First-principles data

[r2SCAN+rVV10] Ag4SiO4 (111) [P4_2/n] grown on HfO2 (110) [Pca2_1]: separation work = 1.64 J/m², minimum distance across the interface d_min = 2.09 Å, interfacial dipole = 0.536 eV
[r2SCAN] LaNi3 on InAlAs2(001): interface energy per unit area = -0.98 J/m²
[r2SCAN+rVV10] C4H14CdCl4N2 (space group P2_1/c, monoclinic): N 2p electron count per atom (filled states) = 3.9, occupied N 2p band center relative to the valence band maximum = -7.20 eV, H 1s electron count per atom (filled states) = 0.6, occupied H 1s band center relative to the valence band maximum = -5.26 eV, Cd 4d electron count per atom (filled states) = 10, occupied Cd 4d band center relative to the valence band maximum = -6.47 eV
[TM] Ga2PtNiN (space group P4/mmm, tetragonal), at a pressure of 10 GPa: theoretical band gap = 0.00 eV
[r2SCAN+rVV10] TlSn2Br5(102) (space group I4/mcm, tetragonal), Sn-terminated, with Br beneath, from the bulk band edges: VBM depth below vacuum = 6.23 eV
[r2SCAN] MnRh5Zn2 (space group I4/mmm, tetragonal): resistivity × MFP, worst axis = 14.9 ×10⁻¹⁶ Ω m²
[revTPSS] PbHgSe2 (space group P4/mmm): electronic DOS in a window of about ±0.2 eV centered on the Fermi energy = 0.311 states/eV per atom
[r2SCAN+rVV10] Rb2ZrAs2S6 (space group P-3), at 300 K: frequency below which phonons contribute 50% of κ_L = 35 cm-1, frequency below which phonons contribute 90% of κ_L = 107 cm-1
[r2SCAN+rVV10 shifted to the HSE06 gap] C20H32Cl9In3P4 (space group P1, triclinic): refractive index in the long-wavelength limit = 1.74, ε_inf = 3.03, refractive index n (λ = 589 nm) = 1.78, Δn (long-wavelength limit) = 0.119, Δn at 589 nm = 0.135, ν_d = 27
[PBEsol] In2S2Se(001) (space group C2/c, monoclinic), thickness t = 14.9 Å: VBM depth below vacuum = 6.38 eV
[r2SCAN] V6GaP (space group Pm-3, cubic): ε_2^inter(3 eV) = 22, ε_2^inter(5 eV) = 9.8
[r2SCAN] 4H-silicon carbide, (Mg_Si + B_Si) complex (remark: B_Si–Mg_Si can rearrange into a lower defect): binding energy of the complex (B_Si^{-} + Mg_Si^{+} -> (B_Si–Mg_Si)^{0}, isolated defects minus complex) = 0.67 eV, binding energy of the complex (B_Si^{-} + Mg_Si^{0} -> (B_Si–Mg_Si)^{-}, isolated defects minus complex) = 0.32 eV, binding energy of the complex (B_Si^{-} + Mg_Si^{-} -> (B_Si–Mg_Si)^{2-}, isolated defects minus complex) = -0.03 eV, binding energy of the complex (B_Si^{-} + Mg_Si^{2-} -> (B_Si–Mg_Si)^{3-}, isolated defects minus complex) = -0.90 eV
[HSE06] Ba3Nb6Si4O26 (space group P-62m): theoretical smallest valence-to-conduction band separation at the same k-point = 3.87 eV, bandgap calculated with spin–orbit coupling (SOC) = 3.87 eV
[HSE06 + SOC] BaCa2Ti2H14 (space group I4/mmm, tetragonal), p-type carriers: S (900 K, doping 1e+18 cm⁻³) = 688 μV K⁻¹, S (900 K, doping 1e+19 cm⁻³) = 490 μV K⁻¹, S (900 K, doping 1e+20 cm⁻³) = 292 μV K⁻¹, S (900 K, doping 1e+21 cm⁻³) = 100 μV K⁻¹
[HSE06] Yb3Re2O10 (space group C2/m): theoretical smallest valence-to-conduction band separation at the same k-point = 0.76 eV
[r2SCAN+U shifted to the HSE06 gap] CuCoIrO6 (space group P31c): RI at 589 nm (polarization ⊥ c) = 3.52, refractive index for 589 nm light polarised parallel to the c-axis = 4.87
[LDA] Hf2NbSe2Te4 (space group P3m1, trigonal), uniaxial [11-20] strain of +0.5%: electronic DOS in a window of about ±0.2 eV centered on the Fermi energy = 0.402 states/eV per atom, strain energy per atom = 0.197 meV/atom, uniaxial stress σ (positive in tension) = 0.496 GPa
[r2SCAN + SOC] SmCuPb (space group P6_3mc, hexagonal) (remark: The undoped crystal's own electrons and holes change the coefficient by 10 μV/K or more up to 10²⁰ per cm³ at 300 K, up to 10²⁰ at 600 K and up to 10²¹ at 900 K, and the second set's often at heavier doping and lower temperature too. Those values, of which some even have their sign reversed, hang on the overlap, and on giving electrons and holes the same relaxation time. r2SCAN can close a real gap. In the DFT code and without spin-orbit coupling, HSE06 gives these bands no gap): S_undoped(300 K) = -20 μV K⁻¹, S_undoped(600 K) = -31 μV K⁻¹, S_undoped(900 K) = -36 μV K⁻¹
[r2SCAN] ZrTi2Fe3 (space group P4/mmm, tetragonal): volume-normalized absorption cross section of a small nanosphere in water (400–700 nm) = 13 μm²/μm³, volume-normalized absorption cross section of a small nanosphere in water (700–1350 nm) = 6.3 μm²/μm³
[r2SCAN] AgGa8Al5 (space group I-4, tetragonal): resistivity × MFP, worst axis = 15.4 ×10⁻¹⁶ Ω m²
[r2SCAN] Hf2ON2 (space group P2_1/m, monoclinic): Hf 5d electron count per atom (filled states) = 1.9, occupied Hf 5d band center relative to the valence band maximum = -3.53 eV, O 2p electron count per atom (filled states) = 4.8, occupied O 2p band center relative to the valence band maximum = -3.78 eV, N 2p electron count per atom (filled states) = 4.2, occupied N 2p band center relative to the valence band maximum = -2.50 eV
[r2SCAN+rVV10] C26H39Cl2DyN2O4 (space group C2, monoclinic): N 2p electron count per atom (filled states) = 3.7, occupied N 2p band center relative to the valence band maximum = -3.81 eV, H 1s electron count per atom (filled states) = 0.7, occupied H 1s band center relative to the valence band maximum = -5.31 eV, Dy 5d electron count per atom (filled states) = 1.4, occupied Dy 5d band center relative to the valence band maximum = -2.20 eV
[PBE0] bixbyite yttria, (Vac_Y + Vac_O) complex: (-/2-) level relative to the valence band maximum = 4.73 eV, (2-/3-) level relative to the valence band maximum = 5.80 eV
[r2SCAN+rVV10 with HSE06 band edges] Li2HPO3·H2O (space group P2_1/c, monoclinic), point defect Vac_H, 4e site (0.08, 0.74, 0.25), in equilibrium with the decomposition products of the host: charge-state +1 formation energy (E_F at the VB maximum) = 2.27 eV, charge-state 0 formation energy (E_F at the VB maximum) = 3.27 eV, charge-state -1 formation energy (E_F at the VB maximum) = 5.52 eV
[r2SCAN] Sc8CuGa2 (space group C2/m, monoclinic) (remark: metallic, and in good metals electrons carry most of the heat): bulk modulus divided by modulus of rigidity = 2.11, speed of longitudinal sound waves = 5.26 km/s, transverse sound velocity = 2.84 km/s, mean acoustic wave velocity = 3.17 km/s, Debye temperature = 340 K, minimum lattice contribution to the thermal conductivity = 0.79 W/m-K
[HSE06] CuGaSeS (space group Cc): theoretical band gap = 1.74 eV [observed: CuGaSeS (I-42d): band gap = 2.08 eV (experimental value quoted from Samanta)]
[r2SCAN+rVV10 with HSE06 band edges] NaO (10-10) [P-62m]/Ga2O3 (100) [C2/m]: ΔE_v (film relative to the substrate) = 1.52 eV, ΔE_c (film relative to the substrate) = 1.33 eV
[r2SCAN] TaPt3 contact on GaN (10-10): interface energy per unit area = 1.49 J/m²
[r2SCAN] NdP5 (space group P2_1/m, monoclinic): bulk modulus divided by modulus of rigidity = 1.70, speed of longitudinal sound waves = 5.52 km/s, transverse sound velocity = 3.17 km/s, mean acoustic wave velocity = 3.52 km/s, Debye temperature = 376 K, minimum lattice contribution to the thermal conductivity = 0.85 W/m-K
[HSE06] V2CoIrGe2 (space group Pm, monoclinic): theoretical smallest valence-to-conduction band separation at the same k-point = 1.36 eV, bandgap calculated with spin–orbit coupling (SOC) = 1.31 eV, theoretical direct band gap with SOC = 1.31 eV
[r2SCAN+rVV10, with faces that a learned potential relaxed and DFT didn't] epsilon-AuSn2: formation energy of a 5 nm nanoparticle from MLIP-relaxed slabs (no DFT relaxation) = 0.063 eV per atom
[r2SCAN with HSE06 band edges] filled skutterudite CeFe4P12, point defect Ge_P, Δμ at the growth limit of lowest defect ΔH_f: charge-state 0 formation energy (E_F at the VB maximum) = 1.45 eV, charge-state -1 formation energy (E_F at the VB maximum) = 1.46 eV